At the r2SCAN meta-GGA level, zircon-type GdVO4 shows a mean atomic volume of 14 Å3/atom. Experiment gives GdVO4 (I41/amd) a volume of 13.63 Å³/atom (diffraction).
According to r2SCAN+rVV10, C17H12N2O in P-1, no. 2 has a mean atomic volume of 10 Å3/atom.
At the r2SCAN+rVV10 level, Sr2GaGeTe5 in Cmc2_1, no. 36 shows a mean atomic volume of 32 Å3/atom.
According to r2SCAN meta-GGA, AgCuSe in Pnma, no. 62 has a mean atomic volume of 19 Å3/atom. Measurements on AgCuSe (Pmmn) find a volume of 17.57 Å³/atom (diffraction).
According to r2SCAN meta-GGA, CrPd3Cu in C2/c, no. 15 has a mean atomic volume of 14 Å3/atom.
According to r2SCAN meta-GGA, ordered Ge0.25Si0.75 in P-4m2, no. 115 has a mean atomic volume of 21 Å3/atom.
At the r2SCAN meta-GGA level, Y2Mg3Ni2 in Cmmm shows a mean atomic volume of 22 Å3/atom.
According to GGA-PBEsol, ReRh2 in Cmcm, no. 63 (ε_biax = +1% in the (010) plane) has a mean atomic volume of 14 Å3/atom.
At the r2SCAN meta-GGA level, Y2FeIr4Si3 in P-4m2, no. 115 shows a mean atomic volume of 17 Å3/atom.
At the r2SCAN+rVV10 level, AgBi2SnS5 in Cmc2_1, no. 36 shows a mean atomic volume of 24 Å3/atom.
At the r2SCAN+rVV10 level, C16H16Se4 in P2_1/c, no. 14 shows a mean atomic volume of 11 Å3/atom.
At the r2SCAN+rVV10 level, SiAs4Se8 in F-43m, no. 216 shows a mean atomic volume of 25 Å3/atom.
According to r2SCAN meta-GGA, Mo2Al3 in I4/mmm, no. 139 has a mean atomic volume of 15 Å3/atom.
According to HISS, Mn2FePt9 in P-3m1, no. 164 has a mean atomic volume of 15 Å3/atom.
At the r2SCAN meta-GGA level, BaZr2O5 in Cmcm, no. 63 shows a mean atomic volume of 15 Å3/atom.
At the HSE06 hybrid DFT level, Lu6CdSnO12 in P1, no. 1 shows a mean atomic volume of 14 Å3/atom.
At the PET-OMat-S+D3(BJ) (machine-learned potential) level, C7H7BrN2S in P-1, no. 2 (at a pressure of 2 GPa) shows a mean atomic volume of 10 Å3/atom. When C7H7BrN2S (P-1) at ambient pressure is measured, the volume is 11.90 Å³/atom (100 K, diffraction).
At the r2SCAN meta-GGA level, Zr4CrN5 in R-3m, no. 166 shows a mean atomic volume of 11 Å3/atom.
According to r2SCAN meta-GGA, Hf5N2 in R-3m, no. 166 has a mean atomic volume of 16 Å3/atom.
At the r2SCAN meta-GGA level, Sc4NbZn5 in P4/mmm, no. 123 shows a mean atomic volume of 18 Å3/atom.
According to r2SCAN meta-GGA, YScW2N6 in C2/c, no. 15 has a mean atomic volume of 15 Å3/atom.
According to r2SCAN meta-GGA, VCoRhIr in Pmmm, no. 47 has a mean atomic volume of 13 Å3/atom.